DFT results

We ran r2SCAN + spin-orbit coupling on C₆O₁₀N₁₀F₂ [P2₁/c, No. 14] and found that its Eg (r2SCAN+SOC) is 2.54 eV. When copper thiophosphate (Cu₃PS₄) [I4̄2m, No. 121] (evaluated at temperature T = 300 K) is calculated with DFT (r2SCAN), the cubic force at classical thermal amplitudes (% of harmonic) is 22, the four-phonon share of heat-carrying phonon scattering in per cent is 16 and the percentage of κ_lat carried by phonon coherences is 4. When amorphous hafnium aluminum oxide (Hf₀.₈₄Al₀.₁₆O₁.₉₂) is calculated with r2SCAN+rVV10 (remark: a learned potential made the glass), the mass per unit volume is 8.780 g/cm3, the Young's modulus is 167.908 GPa, the average cation coordination number is 6.227, the average bond length is 2.075 angstrom and the formation energy is -3.665 eV/atom. We ran SG4 on Ba₃Mg₃AsP₂H₃ [R3, No. 146] (remark: doubtful: it includes the strain energy of another functional's geometry) and found that its enthalpy of formation is -0.78 eV/atom. We ran DFT (r2SCAN) on Ti₈MoBi₂ [C2/m, No. 12] and found that its Bi 6p electron count per atom (filled states) is 3.8 and its barycentre of the filled part of the Bi 6p band referenced to the Fermi energy is -3.87 eV. When Sc6Sb2P [P-62m] is calculated with DFT (r2SCAN), the C_abs/V of a small sphere in water (400–700 nm) is 17 μm²/μm³ and the C_abs/V of a small sphere in water (700–1350 nm) is 5.8 μm²/μm³. When U₂ReSi₃ [P6₃/mmc, No. 194] is calculated with DFT (r2SCAN), the μ0M is 0.35 T and the spin polarization P at the Fermi energy is 81 %. We ran DFT (r2SCAN) on SrRhPtGa2 [P4/nmm] and found that its enthalpy of formation is -0.87 eV/atom. When V_{Te} in BiSb₃Te₆ [R3̄m, No. 166] (18h site at (0.16, 0.84, 0.12)) is calculated with DD-RSH-CAM (remark: further charges may be stable), the ε(2+/2−) − Ev is 0.13 eV and the Ec − ε(2+/2−) is 0.25 eV. We ran r2SCAN+rVV10 on K₂AgIrCl₆ [R3̄, No. 148] and found that its K 3p electron count per atom (filled states) is 6.0, its barycentre of the filled part of the K 3p band referenced to the valence band edge Ev is -12.72 eV, its Ag 4d electron count per atom (filled states) is 9.9, its barycentre of the filled part of the Ag 4d band referenced to the valence band edge Ev is -2.70 eV, its Ir 5d electron count per atom (filled states) is 7.4 and its barycentre of the filled part of the Ir 5d band referenced to the valence band edge Ev is -2.09 eV. When the (010) surface of Cs3SbS4 [Pnma] is calculated with r2SCAN+rVV10, the surface energy per unit area is 0.26 J/m^2. We ran DFT (PBEsol) on Pt₃Sn [Pmmn, No. 59] and found that its DOS near EF (about ±0.2 eV) is 0.430 states/eV per atom. When YbHOSe [P21/m] is calculated with hybrid DFT (HSE06) (remark: 4f levels left out), the theoretical lowest direct bandgap is 3.778 eV. We ran hybrid DFT (HSE06) on H as an interstitial at the interface of Si0.5Ge0.5 on Si(111) (1.95×10¹⁴ per cm²) (remark: the alloy is an ordered stand-in) and found that its E_seg (from bulk Si) is 0.00 eV, its segregation energy E_seg from the Si₀.₅Ge₀.₅ interior is -0.01 eV and its partition energy ΔE_part (Si₀.₅Ge₀.₅ − Si) is 0.01 eV. When SrZnSi [P-6m2] (on the lattice of LaZnSi) is calculated with MACE-MPA-0 (machine-learned potential), the VRH shear modulus G is 37.39 GPa, the modulus of elasticity (Hill average) is 93.31 GPa, the elastic tensor component C11 is 131.4 GPa, the elastic tensor component C12 is 33.63 GPa, the elastic tensor component C13 is 39.00 GPa and the elastic tensor component C33 is 80.86 GPa. We ran r2SCAN+U on Mn₅TaW₂O₁₂ [P1, No. 1] and found that its enthalpy of formation is -2.21 eV/atom. We ran r2SCAN+rVV10 on PbReO₄Cl [Pmn2₁, No. 31] and found that its crystal density is 7.04 g/cm3, its decomposition energy (negative if stable) is -13 meV per atom and its cohesive energy Ec is 5.11 eV/atom. We ran DFT (r2SCAN) on LuBiO₄ [P2/c, No. 13] and found that its electron effective mass is 0.29 m_e. When cesium iodate (CsIO₃) [R3m, No. 160] (r²SCAN-relaxed geometry) is calculated with PBEsol-1/2, the theoretical smallest valence-to-conduction band separation at the same k-point is 4.24 eV. When it is measured, the band gap is 4.2 eV (powder). When HfTaSi4C6 [Cm] is calculated with DFT (LDA) (remark: doubtful: it includes the strain energy of another functional's geometry), the enthalpy of formation is 0.01 eV/atom. When Na₂AgCdCl₅ [Cmc2₁, No. 36] is calculated with r2SCAN+rVV10, the electron m* (∥ c) is 0.39 m_e, the effective electron mass in the a direction is 0.40 m_e and the electron m* (∥ b) is 0.42 m_e. When Sc₆Ga₂O(3 1 1) [Fm3̄m, No. 225] is calculated with r2SCAN+rVV10, the work function is 3.48 eV. When electrons in thoreaulite (SnTa₂O₆) is calculated with HSE06 + spin-orbit coupling, the thermopower at 600 K for a doping level of 1e+18 cm⁻³ is -760 uV/K, the thermopower at 600 K for a doping level of 1e+19 cm⁻³ is -561 uV/K, the thermopower at 600 K for a doping level of 1e+20 cm⁻³ is -362 uV/K and the thermopower at 600 K for a doping level of 1e+21 cm⁻³ is -160 uV/K. We ran DFT (r2SCAN) on ordered Mg₃In₁.₅Al₀.₅ [P3̄m1, No. 164] and found that its N(EF) is 0.38 per eV per atom. We ran r2SCAN+SOC on HfNbC [Pmn2₁, No. 31] and found that its DOS near EF (about ±0.2 eV) is 0.361 states/eV per atom. When BiCu₂O₂(PO₄) [Pnma, No. 62] (evaluated at temperature T = 300 K) is calculated with DFT (r2SCAN), the phonon thermal conductivity is 2.7 W/m-K, the lattice thermal conductivity κl in the absence of isotopic disorder is 2.7 W/m-K, the lattice thermal conductivity at a grain size of 100 nm is 2.2 W/m-K, the lattice thermal diffusivity (D_lat) is 1.1 mm²/s, the CV is 2.55 MJ/(m³ K) and the anharmonic phonon linewidth as a percentage of phonon frequency (weighted by heat capacity) is 2.2. When AgAuF₆ [R3̄, No. 148] is calculated with r2SCAN + spin-orbit coupling (remark: The undoped crystal's own electrons and holes change the coefficient by 10 μV/K or more up to 10¹⁸ per cm³ at 600 K and up to 10¹⁹ at 900 K, and the second set's often at heavier doping and lower temperature too. Those values hang on the gap, and on giving electrons and holes the same relaxation time. r2SCAN usually makes a gap too narrow. HSE06 gives these bands a gap of 1.39 eV), the ratio of a-axis electrical conductivity to relaxation time at 600 K without doping is 0.017 ×10¹⁸ per Ω m s, the ratio of a-axis electrical conductivity to relaxation time at 900 K without doping is 0.36 ×10¹⁸ per Ω m s, the ratio of c-axis electrical conductivity to relaxation time at 600 K without doping is 0.017 ×10¹⁸ per Ω m s and the ratio of c-axis electrical conductivity to relaxation time at 900 K without doping is 0.39 ×10¹⁸ per Ω m s. We ran DFT (r2SCAN) on LiYb₂InGe₂ [Pnma, No. 62] and found that its enthalpy of formation is -0.70 eV/atom. When F_{S} in Sc₂Se₂S [C2/m, No. 12] (under the most favorable growth conditions for the defect) is calculated with r2SCAN with HSE06 band edges, the E_form (EF at midgap) is 0.34 eV. When Ti₂NbTe₆ [C2/m, No. 12] is calculated with r2SCAN+rVV10, the compression modulus is 30 GPa. When Ba₆ZrSe₈ [Fm3̄m, No. 225] is calculated with PET-OMAD-S (machine-learned potential), the isotropic aggregate VP is 3.682 km/s, the polycrystalline transverse sound velocity is 2.059 km/s and the ΘD (elastic) is 207.3 K. We ran r2SCAN+rVV10 on CrB₄(001) covered by Al(111), coincidence cell 2 and found that its work of separation W_sep is 3.27 J/m^2, its shortest interatomic distance across the interface is 2.31 angstrom and its contact potential is -0.768 eV.